DFT results

| Crystal | Symmetry | Case | Functional | Result | measured |
|---|---|---|---|---|---|
| elemental chromium (Cr) | Im-3m, #229 | at 2 GPa | PET-OMAD-S (machine-learned potential) | G_H 95.47 GPa; Young's modulus (Voigt–Reuss–Hill average) 254.7 GPa; C11 442.1 GPa; C12 162.4 GPa; C44 73.62 GPa; ν_VRH 0.334 | Cr (Im-3m) at ambient pressure: shear modulus 115 GPa (handbook value), Young's modulus 277 GPa, Poisson's ratio 0.21 (polycrystal, 295 K); Cr (bcc, Im-3m) at ambient pressure: C11 350 GPa (single crystal, 298 K), C12 67.8 GPa (single crystal, 298 K), C44 99 GPa (298 K) |
| Li2RhGa | F-43m | - | PET-OMAD-S (machine-learned potential) | G_H 37.07 GPa; Young's modulus (Voigt–Reuss–Hill average) 97.72 GPa; C11 112.4 GPa; C12 78.01 GPa; C44 61.66 GPa; ν_VRH 0.318 | - |
| hafnium(IV) sulfide (HfS2) | P-3m1, #164 | on the lattice of HfSe2 | PBE+D3(BJ) | G_H 18.11 GPa; Young's modulus (Voigt–Reuss–Hill average) 40.68 GPa; C11 114.7 GPa; C12 13.83 GPa; C13 -2.32 GPa | - |
| rock salt sodium fluoride | Fm-3m, #225 | - | PBE | G_H 29.35 GPa; Young's modulus (Voigt–Reuss–Hill average) 72.28 GPa; C11 90.83 GPa; C12 21.86 GPa; C44 26.35 GPa | shear modulus 31.4 GPa, Young's modulus 76.99 GPa (NaCl structure, polycrystal, 298 K, Voigt-Reuss-Hill average of single-crystal constants, from single-crystal elastic constants), C11 97 GPa (cubic, single crystal, 298 K), C12 24.2 GPa (cubic, single crystal, 298 K), C44 28.1 GPa (rocksalt) |
| InPS4 | I-4, #82 | - | PBEsol | G_H 12.65 GPa; Young's modulus (Voigt–Reuss–Hill average) 31.61 GPa; C11 36.64 GPa; C12 4.86 GPa; C13 19.35 GPa | C11 43.68 GPa (Brillouin scattering), C12 9.02 GPa (Brillouin scattering), C13 26.6 GPa (Brillouin scattering) |
| cubic gallium monophosphide | - | - | PBEsol | G_H 53.22 GPa; Young's modulus (Voigt–Reuss–Hill average) 132.0 GPa; C11 134.4 GPa; C12 59.60 GPa; C44 67.41 GPa | shear modulus 56.5 GPa, Young's modulus 142 GPa, C11 141.2 GPa (cubic ZnS structure), C12 62 GPa, C44 71.2 GPa |
| lithium hydride (LiH) | Fm-3m, #225 | - | PET-OMAD-S (machine-learned potential) | G_H 37.61 GPa; Young's modulus (Voigt–Reuss–Hill average) 84.48 GPa; C11 87.06 GPa; C12 12.54 GPa; C44 37.84 GPa; ν_VRH 0.123 | shear modulus 36.5 GPa (polycrystal, 298 K, 7Li isotope, Voigt average of single-crystal constants, ultrasound), Young's modulus 79.3 GPa (polycrystal, 298 K, 7Li isotope, Voigt average of single-crystal constants, ultrasound), C11 66.8 GPa (single crystal, 298 K, 7Li isotope, adiabatic), C12 14.93 GPa (single crystal, 298 K, 7Li isotope, adiabatic), C44 42.4 GPa (single crystal, ultrasonic sound velocity), Poisson's ratio 0.089 (powder, ultrasonic pulse-echo) |
| ordered Ti0.5Zr0.5C | I41/amd, #141 | - | PET-MAD-S 1.6 (machine-learned potential) | G_H 162.6 GPa; Young's modulus (Voigt–Reuss–Hill average) 389.8 GPa; C11 450.3 GPa; C12 89.44 GPa; C13 97.78 GPa; C33 471.1 GPa | - |
| cubic barium dichloride | - | - | revPBE+D3 | G_H 10.78 GPa; Young's modulus (Voigt–Reuss–Hill average) 28.62 GPa; C11 48.89 GPa; C12 16.98 GPa; C44 8.25 GPa | - |
| ordered AlAs0.75P0.25 | P-43m, #215 | - | GFN1-xTB (tight binding) | G_H 30.47 GPa; Young's modulus (Voigt–Reuss–Hill average) 79.72 GPa; highest phonon frequency at q = 0 for the cell used in the calculation 386.7 cm⁻¹; mixing energy relative to AlP and AlAs in the F-43m structure -20.06 meV per atom; ν_VRH 0.308; Vickers hardness H_V from an empirical formula 4.601 GPa | - |
| fluorite-type CoSi2 | Fm-3m | - | PET-OMat-S (machine-learned potential) | G_H 79.49 GPa; Young's modulus (Voigt–Reuss–Hill average) 207.5 GPa; C11 253.6 GPa; C12 139.9 GPa; C44 99.52 GPa | Young's modulus 160 GPa, C11 225 GPa (single crystal, 298 K, ultrasonic), C12 138 GPa (single crystal, 298 K, ultrasonic), C44 84 GPa (single crystal, 298 K, ultrasonic) |
| Sc2AlN3 | I4/mmm, #139 | - | PBEsol | G_H 167.0 GPa; Young's modulus (Voigt–Reuss–Hill average) 399.1 GPa; C11 448.6 GPa; C12 67.98 GPa; C13 130.1 GPa | - |
| zinc silicon nitride (ZnSiN2) | R-3m, #166 | - | PET-OMAD-S (machine-learned potential) | G_H 121.0 GPa; Young's modulus (Voigt–Reuss–Hill average) 314.1 GPa; C11 532.2 GPa; C12 144.8 GPa; C13 113.2 GPa; C33 523.8 GPa | - |
| ordered Na0.75Li0.25I | Pm-3m, #221 | - | PBEsol | G_H 10.01 GPa; Young's modulus (Voigt–Reuss–Hill average) 25.36 GPa; highest phonon frequency at q = 0 for the cell used in the calculation 140.4 cm⁻¹; ν_VRH 0.267; longitudinal sound velocity v_l (polycrystalline) 2.852 km s⁻¹; transverse elastic wave velocity in the polycrystal 1.608 km s⁻¹ | - |
| rock-salt KCl | Fm-3m | - | PET-OMAD-S (machine-learned potential) | G_H 9.80 GPa; Young's modulus (Voigt–Reuss–Hill average) 24.87 GPa; C11 41.26 GPa; C12 6.20 GPa; C44 6.51 GPa; ν_VRH 0.268 | shear modulus 10 GPa, Young's modulus 24 GPa (single crystal, 298 K, forged), C11 40 GPa (NaCl type, single crystal), C12 7.1 GPa (NaCl type, single crystal, 298 K), C44 6.3 GPa (300 K), Poisson's ratio 0.28 (298 K, adiabatic, Hill average of single-crystal elastic constants, ultrasonic) |
| wurtzite ZnSe | P63mc | - | PBEsol | G_H 28.16 GPa; Young's modulus (Voigt–Reuss–Hill average) 73.89 GPa; C11 105.8 GPa; C12 50.59 GPa; C13 38.24 GPa | ZnSe (F-43m): shear modulus 29.1 GPa, Young's modulus 70 GPa |